Sc4RhPdGa2 intermetallic in R-3m was studied in r²SCAN, where its volume equals 18.0 Å^3/atom.

the tungsten silicide WSi2 in Pnma was studied in PBEsol, where its volume equals 14.0 Å^3/atom. In experiments on WSi2 (I4/mmm), the volume is 13.48 Å³/atom (diffraction).

Sc3SeS2 in P63mc was studied in r²SCAN, where its volume equals 18.7 Å^3/atom.

Within PET-OMat-S (machine-learned potential), MgScIrPb intermetallic in F-43m is found to have a volume of 19.0 Å^3/atom.

Within r²SCAN, a random alloy of MgMo0.25Cr0.75O4 in C2/m is found to have a volume of 12.6 Å^3/atom.

Within HSE06, RbNaGe2O5 in Pna21 is found to have a volume of 16.3 Å^3/atom.

Mg4Rh3Au intermetallic in R-3m was studied in r²SCAN, where its volume equals 15.2 Å^3/atom.

Within r2SCAN+rVV10, PtWCl6 in P-1 is found to have a volume of 23.4 Å^3/atom.

the osmium ruthenium arsenide OsRuAs4 in P2/m was studied in r²SCAN, where its volume equals 17.0 Å^3/atom.

Mo2SrSi2C in P4/mmm was studied in r²SCAN, where its volume equals 16.5 Å^3/atom.

Within r2SCAN+U, clinopyroxene MnCaGe2O6 is found to have a volume of 12.4 Å^3/atom.

Within r²SCAN, Ag2Zn2Sn intermetallic in P4/mbm is found to have a volume of 18.2 Å^3/atom.